Computed values

r2SCAN meta-GGA gives triclinic Rb₄TiO₄ in P1̄ a principal EFG component V_zz at the Ti site of 1.90 ×10²¹ V/m², an asymmetry parameter of the electric field gradient at Ti of 0.91, a Ti quadrupolar coupling constant C_Q (absolute value) of 11.4 MHz and a highest nuclear quadrupole resonance frequency of titanium of 2.22 MHz.
r2SCAN meta-GGA gives BaPd2Sn in Pnma an enthalpy of formation of -0.71 eV per atom.
r2SCAN meta-GGA predicts that cubic Lu₂OsAg in Fm3̄m has a plasma frequency of 5.32 eV, an rms band velocity at the Fermi level of 6.41 ×10⁵ m/s and a ρ·λ of 11.4 ×10⁻¹⁶ Ω m².
r2SCAN meta-GGA gives monoclinic K₂Np₃VO₁₂ in C2/m a calculated electronic band gap of 0.63 eV.
r2SCAN meta-GGA gives monoclinic NbPt₈Zn₂ in C2/m an imaginary part of the dielectric constant due to interband transitions at 3 eV of 19 and an imaginary part of the dielectric constant due to interband transitions at 5 eV of 6.6.
WC gives PtGe2 in Fm-3m (on the lattice of PtSn2) (remark: doubtful) a Fermi-surface average of v_F of 7.048 10⁵ m/s.
r2SCAN meta-GGA gives a neutral native In interstitial in rhombohedral Zr₆RuIn in R3̄ (32-atom supercell) a DOS near E_F (about ±0.4 eV) of 0.929 states/eV per atom.
r2SCAN with HSE06 band edges predicts that a Pd₂Si contact on CdSe(0001) (remark: this method failed a lab check: a barrier's change between two contacts on one III–V crystal; this method failed a lab check: a barrier's change between two nitrides or other such compounds on Si or Ge) has an electron barrier height of 0.129 eV and a hole barrier height of 1.29 eV.
r2SCAN meta-GGA predicts that cubic SrCaAgSn in F4̄3m has a N(E_F) of 0.55 per eV per atom.
r2SCAN meta-GGA predicts that MoPd4 in I4/m has a reflectivity at 450 nm of 70 %, a reflectivity at 550 nm of 74 %, a reflectivity at 633 nm of 71 % and a reflectivity at 650 nm of 69 %.
r2SCAN meta-GGA gives B2 NiAl a bulk modulus of 178 GPa. When NiAl (Pm-3m) is measured, the bulk modulus is 158 GPa.
r2SCAN meta-GGA gives orthorhombic ScCoZn in Imma (remark: without LO-TO splitting) a highest Γ-point phonon frequency of 318 cm^-1.
r2SCAN meta-GGA predicts that orthorhombic Cs₂Co₃S₄ in Ibam has a hull distance of 0.0 meV/atom, a cohesive energy of 3.90 eV per atom and a ρ_calc of 4.29 g/cc.
r2SCAN meta-GGA gives hexagonal YHSe in P6̄m2 a powder d_eff of 7.27 pm/V, a largest nonlinear optical coefficient d with fundamental and second harmonic polarised in the same direction of 10.5 pm/V and a Miller's delta of 0.023 pm/V.
r2SCAN meta-GGA predicts that orthorhombic FeAlB in Pmma has a Young's modulus (Y) of 284 GPa.
EV93 predicts that tetragonal ordered ThNI₀.₇₅Br₀.₂₅ in I4mm has a calculated direct gap E_g,dir of 3.012 eV.
DFT (PBEsol) gives I substituting for Te in Pd7GaAs2Te2 in I4/mmm (1 in 4) (remark: doubtful) a ΔE_sub of 0.26 eV.
r2SCAN meta-GGA predicts that the (010) surface of Na3AlH6 in P21/c (ending in H over H, from the bulk band edges) has a conduction band minimum below the vacuum level of 1.77 eV.
r2SCAN meta-GGA predicts that monoclinic Y₃Pd₃Al₈ in C2/m has a V/N of 18.4 A^3/atom.
r2SCAN+U+rVV10 predicts that MnBr2Cl in Pnna has an enthalpy of formation of -0.97 eV per atom.
r2SCAN meta-GGA gives rhombohedral Ba₃(BO₃)₂ in R3̄c a Ba 5p orbital occupancy per atom of 5.9, a VBM-referenced center of mass of the occupied Ba 5p partial DOS of -10.40 eV, a B 2p orbital occupancy per atom of 1.0, a VBM-referenced center of mass of the occupied B 2p partial DOS of -3.43 eV, an O 2p orbital occupancy per atom of 5.2 and a VBM-referenced center of mass of the occupied O 2p partial DOS of -1.85 eV.
r2SCAN meta-GGA predicts that orthorhombic TiO₂ in Pnma has an effective mass of holes in the c direction of 2.2 mₑ, a hole effective mass along [010] of 4.6 mₑ and a m_h* (∥ a) of 5.9 mₑ. In experiments on TiO2 (anatase, I41/amd), the hole mass is 0.8 m_e.
HSE06 hybrid DFT predicts that a (100)-oriented orthorhombic CaNbO₃ surface (11.3 Å thick layer) (remark: doubtful: it includes the strain energy of another functional's geometry) has a surface energy σ of 1.28 J/m².
PET-OMat-S (machine-learned potential) predicts that rhombohedral La₂TiTe in R3̄m (remark: not the ground state) has a frequency of the lowest Γ-point optical mode (negative values denote imaginary frequencies) of 66.10 cm^-1.